First-principles data

According to r2SCAN+rVV10, Na6Sn2Se7 in C2/c has a volume of 27 Å³/atom. Measurements on it find a volume of 28.09 Å³/atom (diffraction).
At the BLYP level, Ga2Se2Te in I41md (+3% biaxial strain in the (100) plane) shows a calculated band gap of 1.0 eV.
According to DFT-PBEsol, Cs2MgH4 in I4/mmm (-2.4% biaxial strain in the (100) plane) has a lowest optical phonon at the zone centre (negative if imaginary) of 64.11 cm⁻¹, a mean electronic relative permittivity of 3.946 and a long-wavelength refractive index (mean over directions) of 1.987.
At the DFT-HSE06 level, Na2Zn3F8 in C2/m shows a calculated band gap of 6.7 eV.